Computed values

1. InO(OH) in Pmn21, at 300 K: r²SCAN frequency ω at which the normalized cumulative κL of 100 nm grains reaches 50% 100 cm-1, frequency ω at which the normalized cumulative κL of 100 nm grains reaches 90% 193 cm-1
2. orthorhombic TaNbVMo in Imm2: r²SCAN electronic density of states at the Fermi level N(EF) 0.96 per eV per atom
3. SmCoGa5 in P4/mmm, (101) surface, ending in Ga over Ga and CoGa: r²SCAN workfunction 4.46 eV
4. triclinic C11H18INO in P-1: r2SCAN+rVV10 first-neighbor distance r(H–O) 0.98 angstrom, first-neighbor distance r(H–N) 1.04 angstrom, first-neighbor distance r(C–H) 1.08 angstrom, closest C–C contact distance 1.39 angstrom, first-neighbor distance r(H–I) 2.56 angstrom
5. monoclinic NiTeO4 in P2_1/c: r2SCANh maximum local magnetic moment 1.70 μB, μ_0M_s 0.00 T, energy of the lowest non-ferromagnetic order relative to the ferromagnetic state -17 meV per magnetic atom
6. orthorhombic TlAg6O8(NO3) in Fmm2: r²SCAN color coordinate L* 66, a* -10, colour coordinate b* 8, chroma C* 13
7. hexagonal sodium bismuthide in P6_3/mmc: r2SCAN+rVV10 E above hull 0.0 meV per atom, cohesive energy Ec 1.98 eV per atom, crystallographic density Dx 3.81 g/cm3, formation enthalpy with spin-orbit coupling -0.485 eV per atom [observed: density = 3.7 g/cm³ (hexagonal, calculated density), formation enthalpy = -180 kJ/mol (powder, experimental enthalpy quoted from thermochemical tables)]
8. tetragonal Ba2SbAs2 in P4/mbm: r2SCAN+rVV10 As 4s orbital occupancy per atom 1.8, arsenic 4s band centre (filled states only, Fermi level at zero) -10.60 eV, As 4p orbital occupancy per atom 4.1, arsenic 4p band centre (filled states only, Fermi level at zero) -2.78 eV